Calculated properties

## beta-manganese pyrovanadate (No. 12)
r2SCAN+U results
magnetic Curie temperature: 43 K
mean-field estimate of the ordering temperature: 80 K
ΘCW: 80 K
spin wave (SW) bandwidth WSW: 15 meV
quadratic spin-wave dispersion coefficient: 13 meV Å²
exchange constant A: 0.36 pJ/m

## Cr4Mn5V (No. 123)
r2SCAN meta-GGA results
remark: may be wrong, to judge by measurements
magnetic Curie temperature: 2370 K
mean-field estimate of the ordering temperature: 3210 K
ΘCW: -4690 K
spin wave (SW) bandwidth WSW: 885 meV

## rhombohedral lanthanum cobalt manganite
r2SCAN+U results
magnetic Curie temperature: 241 K
mean-field estimate of the ordering temperature: 355 K
ΘCW: 355 K
spin wave (SW) bandwidth WSW: 135 meV
quadratic spin-wave dispersion coefficient: 123 meV Å²
exchange constant A: 2.5 pJ/m
observed: La2CoMnO6 (P21/c): Curie temperature = 225 K (roughly)

## C2CuO6Sr (No. 2)
r2SCAN+U results
magnetic Curie temperature: 3.1 K
mean-field estimate of the ordering temperature: 8.7 K
ΘCW: 8.7 K
spin wave (SW) bandwidth WSW: 9.0 meV
quadratic spin-wave dispersion coefficient: 4.7 meV Å²
exchange constant A: 0.02 pJ/m

## Nb6SnV (No. 200)
r2SCAN meta-GGA results
magnetic Curie temperature: 309 K
mean-field estimate of the ordering temperature: 406 K
ΘCW: 406 K
spin wave (SW) bandwidth WSW: 518 meV

## CdGaO5W (No. 15)
r2SCAN+U results
magnetic Curie temperature: 19 K
mean-field estimate of the ordering temperature: 43 K
ΘCW: 43 K
spin wave (SW) bandwidth WSW: 45 meV
quadratic spin-wave dispersion coefficient: 40 meV Å²
exchange constant A: 0.15 pJ/m

## MgMoNbO6 (No. 102)
r2SCAN+U results
magnetic Curie temperature: 6.0 K
mean-field estimate of the ordering temperature: 8.7 K
ΘCW: 8.7 K
spin wave (SW) bandwidth WSW: 8.4 meV
quadratic spin-wave dispersion coefficient: 19 meV Å²
exchange constant A: 0.08 pJ/m

## Al3BaBr12 (No. 161)
r2SCAN meta-GGA results
magnetic Curie temperature: 23 K

## CrLa2O7Sb (No. 74)
r2SCAN+U results
magnetic Curie temperature: 12 K
mean-field estimate of the ordering temperature: 27 K
ΘCW: 27 K
spin wave (SW) bandwidth WSW: 9.5 meV
quadratic spin-wave dispersion coefficient: 9.4 meV Å²
exchange constant A: 0.08 pJ/m

## F6Tl3W (No. 12)
r2SCAN+U results
magnetic Curie temperature: 1.6 K
mean-field estimate of the ordering temperature: 2.1 K
ΘCW: 2.1 K
spin wave (SW) bandwidth WSW: 0.53 meV
quadratic spin-wave dispersion coefficient: 2.2 meV Å²
exchange constant A: 0.01 pJ/m

## CoCrF6Rb (No. 12)
r2SCAN+U results
magnetic Curie temperature: 12 K
mean-field estimate of the ordering temperature: 26 K
ΘCW: -33 K
spin wave (SW) bandwidth WSW: 6.4 meV

## F5OV2 (No. 1)
r2SCAN+U results
magnetic Curie temperature: 30 K
mean-field estimate of the ordering temperature: 253 K
ΘCW: 194 K
spin wave (SW) bandwidth WSW: 194 meV

## F6MnRb2V (No. 225)
r2SCAN+U results
magnetic Curie temperature: 3.9 K
mean-field estimate of the ordering temperature: 6.3 K
ΘCW: -8.1 K
spin wave (SW) bandwidth WSW: 0.98 meV
quadratic spin-wave dispersion coefficient: 5.2 meV Å²
exchange constant A: 0.03 pJ/m

## CrMg2S8V3 (No. 166)
r2SCAN meta-GGA results
magnetic Curie temperature: 101 K
mean-field estimate of the ordering temperature: 174 K
ΘCW: 169 K
spin wave (SW) bandwidth WSW: 64 meV
quadratic spin-wave dispersion coefficient: 57 meV Å²
exchange constant A: 0.76 pJ/m

## CrF6Ir (No. 148)
r2SCAN+U results
magnetic Curie temperature: 15 K
mean-field estimate of the ordering temperature: 18 K
ΘCW: 18 K
spin wave (SW) bandwidth WSW: 4.8 meV
quadratic spin-wave dispersion coefficient: 20 meV Å²
exchange constant A: 0.26 pJ/m

## BiCoSn4 (No. 15)
r2SCAN meta-GGA results
magnetic Curie temperature: 80 K
mean-field estimate of the ordering temperature: 138 K
ΘCW: 138 K
spin wave (SW) bandwidth WSW: 167 meV

## C10H14F6N2O4V2 (P-1)
r2SCAN+rVV10 results
magnetic Curie temperature: 0.47 K
mean-field estimate of the ordering temperature: 2.7 K
ΘCW: 2.7 K
spin wave (SW) bandwidth WSW: 2.9 meV

## Ni2O4Rb5 (No. 2)
r2SCAN meta-GGA results
magnetic Curie temperature: 12 K
mean-field estimate of the ordering temperature: 76 K
ΘCW: 66 K
spin wave (SW) bandwidth WSW: 44 meV
quadratic spin-wave dispersion coefficient: 19 meV Å²
exchange constant A: 0.09 pJ/m

## Al2AuCrIr2Ti2 (No. 115)
r2SCAN meta-GGA results
magnetic Curie temperature: 298 K
mean-field estimate of the ordering temperature: 372 K
ΘCW: 372 K
spin wave (SW) bandwidth WSW: 254 meV

## CoCuHfSc (No. 216)
r2SCAN meta-GGA results
magnetic Curie temperature: 303 K
mean-field estimate of the ordering temperature: 363 K
ΘCW: 363 K
spin wave (SW) bandwidth WSW: 171 meV

## CrO6Rh2 (No. 162)
r2SCAN meta-GGA results
magnetic Curie temperature: 546 K
mean-field estimate of the ordering temperature: 637 K
ΘCW: 637 K

## MgO16Ti3V5 (No. 1)
r2SCAN+U results
magnetic Curie temperature: 68 K
mean-field estimate of the ordering temperature: 180 K
ΘCW: 146 K
spin wave (SW) bandwidth WSW: 138 meV
quadratic spin-wave dispersion coefficient: 53 meV Å²
exchange constant A: 0.54 pJ/m

## Ba4F10K (No. 87)
r2SCAN meta-GGA results
magnetic Curie temperature: 44 K
mean-field estimate of the ordering temperature: 59 K
ΘCW: 59 K
spin wave (SW) bandwidth WSW: 545 meV

## Cr3FeW2 (No. 166)
r2SCAN meta-GGA results
magnetic Curie temperature: 337 K
mean-field estimate of the ordering temperature: 477 K
ΘCW: 477 K
spin wave (SW) bandwidth WSW: 154 meV